First-principles data

Formula & Space group & Case & Theory & Remark & Computed band gap [eV] & lab value \\
\hline
Sn2F3Cl & Cmcm & - & PBEsol+D3 & - & 2.84 & - \\
RuCoGaGe(110) surface & F-43m & 10.4 Å thick film & HSEsol & - & 0.00 & - \\
cuprous hexafluoroantimonate & Fm-3m & - & HSE06 & - & 0.48 & - \\
Sc2AuIn & P4/mmm & under 2 GPa pressure & LDA & - & 0.00 & - \\
MgCd2BiClI2 & Pm & - & AM05 & doubtful: the gap is so narrow that the bands may be crossed or inverted & 0.07 & - \\
LuCoIn2 & I4/mmm & spin-paired calculation & r2SCAN & - & 0.00 & - \\
π-stannous selenide & - & - & r2SCAN & - & 1.42 & SnSe (cubic pi-SnS type, 64 atoms per cell, P213): band gap = 1.28 eV (nanostructure, UV-vis-NIR absorption) \\
Pb2CdSnS4 & P4mm & +1.5% (001) biaxial strain & PBE0 & - & 1.10 & - \\
BeHgS2(11-20) surface & R3m & 5.6 Å thick film & r2SCAN & - & 2.04 & - \\
Hg3ZnS2Te2 & P3m1 & - & r2SCANh & - & 0.26 & - \\
chromous orthosilicate & Fddd & - & HSE06 & - & 3.94 & - \\
TiGeTe4 & Cmc21 & two-dimensional crystal, 1 monolayer & HSE06+D3(BJ) & - & 1.05 & - \\
Fr2Mn2BrCl5 & Amm2 & +2.4% strain along the [100] axis, no transverse cell relaxation & HSE06 & not the ground state & 4.39 & - \\
CuMo3S4 & P-1 & - & HSE06 & - & 0.00 & - \\
LiThAgAsP & P3m1 & spin-paired calculation & HSEsol & - & 1.25 & - \\
Ba4RhSbO8 & Cmmm & - & HSE06 & - & 1.85 & - \\
(N2H5)4(P4O12) & P-1 & - & HSE06 & - & 6.94 & - \\
α-GeSe & Pnma & - & HSE06 & - & 1.36 & band gap = 1.1 eV (orthorhombic distorted rocksalt) \\
Ga2AlInPAs3 & Pm & superlattice period 3 + 3 & HSE06 & - & 1.26 & - \\
RuIrNiAl3 & P3m1 & fixed RuCoNiAl3 cell & LDA & - & 0.00 & - \\
Zn2SiO4 & I-42d & - & evGW0 & - & 6.08 & Zn2SiO4 (willemite, R-3): band gap = 5.4 eV \\
thoreaulite (SnTa2O6) & - & - & optB88-vdW & - & 2.27 & - \\
TiRh4Zn2Si & P4/mmm & - & HSE06 & - & 0.00 & - \\
Cs2PtBr2F4 & I4/mmm & - & r2SCAN+rVV10 & - & 1.68 & - \\